Simulation summary

Sr3Sc2O5I2 in I2_13 by r2SCAN+rVV10 -> E_form -3.0 eV/atom
CsCl-type SbIn in Pm-3m by PET-OMAD-S (machine-learned potential) -> E_form 0.1 eV/atom; vs observed: SbIn (F-43m): formation enthalpy -30.5 kJ/mol, or -0.158 eV/atom
Lu2IrPd in I4/mmm by DFT (r2SCAN) -> E_form -1.0 eV/atom
KCa2Mg2As3 in R-3m by r2SCAN+rVV10 -> E_form -1.0 eV/atom
Li2ZrAs2 in P-3m1 by hybrid DFT (HSE06) -> E_form -1.0 eV/atom
Mn4Bi2N in I41/amd by DFT (r2SCAN) -> E_form 0.0 eV/atom
Ba2HfTe2Se2 in Pnma by r2SCAN+rVV10 -> E_form -1.8 eV/atom
RhSeCl in C2/m by r2SCAN+rVV10 -> E_form -0.7 eV/atom